Li2Si2O5 (Ccc2): calculated and measured properties

Poisson's ratio
- calculated, r2SCAN meta-GGA: 0.24
- measured: 0.19 (polycrystal)

Density
- calculated, DFT (PBEsol): 2.427 g/cm³
- calculated, r2SCAN meta-GGA: 2.46 g/cm³
- calculated, DFT (PBE): 2.37 g/cm³
- calculated, HSE06 hybrid DFT: 2.44 g/cm³
- calculated, r2SCAN+U+rVV10: 2.48 g/cm³
- calculated, r2SCAN+rVV10: 2.48 g/cm³
- calculated, DFT-LDA: 2.517 g/cm³
- measured: 2.454 g/cm³ (orthorhombic)

Heat capacity at 300 K
- calculated, r2SCAN, quasi-harmonic to first order, at constant pressure, with the electrons' part, if any: 143.1 J/(K mol Li2Si2O5)
- measured: 144.7 J/(mol K) (heat capacity, powder, 298.15 K, adiabatic calorimetry)